Calculated properties

According to r2SCANh, Na$_2$AuAs (Cmcm) has a theoretical E$_{gap}$ of 0.96 eV.
At the HSE06 hybrid DFT level, spinel nickel germanate shows a theoretical E$_{gap}$ of 3.91 eV.
According to DD-RSH-CAM with spin-orbit coupling, Lu$_3$SbO$_7$ (Cmcm) has a theoretical E$_{gap}$ of 6.03 eV.
At the DFT (PBEsol) level, Pt$_4$AgPdSi$_2$ (Cm) shows a theoretical E$_{gap}$ of 0.00 eV.
According to HSE06 hybrid DFT, Cu$_2$GaBS$_4$ (I$\bar{4}$2m) has a theoretical E$_{gap}$ of 1.90 eV.
According to optB88-vdW, Cu10AlIn (P-62m) (-1% biaxial strain in the (0001) plane) has a theoretical E$_{gap}$ of 0.00 eV.
According to DFT (PBEsol), BeGePAs (I212121) has a theoretical E$_{gap}$ of 0.58 eV.
According to HSE06 hybrid DFT, Cu4Al (P21/m) has a theoretical E$_{gap}$ of 0.00 eV.
At the HSE06+D3 level, AsSeBr (P2$_1$/m) shows a theoretical E$_{gap}$ of 1.59 eV.
At the HSE06 hybrid DFT level, Mg$_3$ZnO$_4$ (Pmmm) shows a theoretical E$_{gap}$ of 4.86 eV.
According to r2SCAN+D3(BJ), InSiO$_3$ (P$\bar{3}$1m) has a theoretical E$_{gap}$ of 2.50 eV.
According to AM05+U, Ca$_2$ZrTiO$_6$ (P4/mmm) has a theoretical E$_{gap}$ of 2.00 eV.
At the r2SCAN0 level, langasite-type STGS shows a theoretical E$_{gap}$ of 7.10 eV.
At the HSE06 hybrid DFT level, Pb2HgO2Br2 (C2/m) shows a theoretical E$_{gap}$ of 2.99 eV.
At the r2SCAN+U level, LiAc3V2O9 (C2) shows a theoretical E$_{gap}$ of 0.92 eV.
At the HSE06 hybrid DFT level, NaLiS (Pnma) shows a theoretical E$_{gap}$ of 4.41 eV.
According to HSE06 hybrid DFT, Al$_2$(AsO$_4$)(OH)$_3$ (C2/m) has a theoretical E$_{gap}$ of 6.36 eV.
At the r2SCAN0 level, Ba5In4Te4S7 (Imm2) shows a theoretical E$_{gap}$ of 3.00 eV. As measured, it has a band gap of 2.13 eV (optical absorption edge).
According to HSE06 hybrid DFT, Pd$_3$Cu$_2$Ge (Cmmm) (-1% uniaxial strain parallel to [010]) has a theoretical E$_{gap}$ of 0.00 eV.
At the HSE06 hybrid DFT level, C$_{13}$H$_{13}$F$_2$NO$_5$ (P$\bar{1}$) shows a theoretical E$_{gap}$ of 3.23 eV.
At the r2SCAN meta-GGA level, Pd$_2$PtTe$_2$ (Ibam) shows a theoretical E$_{gap}$ of 0.00 eV.
At the GW (G₀W₀@r2SCAN) level, Mg$_2$ZnO$_3$ (I4/mmm) (+2.4% uniaxial deformation along [110], cell otherwise fixed) shows a theoretical E$_{gap}$ of 4.64 eV.
According to HSE06 hybrid DFT, TiSi$_2$O$_6$ (C2/c) has a theoretical E$_{gap}$ of 5.22 eV.
At the r2SCAN+D3(BJ) level, HgZn$_3$Te$_4$ (Cm) shows a theoretical E$_{gap}$ of 1.09 eV.
At the r2SCAN meta-GGA level, BaFeSi4O10 (P4/ncc) shows a theoretical E$_{gap}$ of 2.10 eV.
According to DFT (PBEsol), MnSnF$_6$ (P$\bar{1}$) has a theoretical E$_{gap}$ of 1.04 eV.
At the HSE06 hybrid DFT level, a Sc$_6$GeTe$_5$(010) slab (C2/m) (film thickness 18.3 Å) shows a theoretical E$_{gap}$ of 0.00 eV.
According to r2SCAN meta-GGA, ZnMn$_5$S$_8$ (F$\bar{4}$3m) has a theoretical E$_{gap}$ of 0.00 eV.
According to HSE06 hybrid DFT, Sc$_2$GeC (R3m) has a theoretical E$_{gap}$ of 0.00 eV.
According to HSE06 hybrid DFT, Bi$_2$SbS$_4$Cl (C2/m) has a theoretical E$_{gap}$ of 0.50 eV.
According to HSE06 hybrid DFT, MgBeGe$_2$Sb$_4$ (I$\bar{4}$) has a theoretical E$_{gap}$ of 0.62 eV.
According to r2SCAN+rVV10, Sr3BiP (Pnma) has a theoretical E$_{gap}$ of 1.09 eV.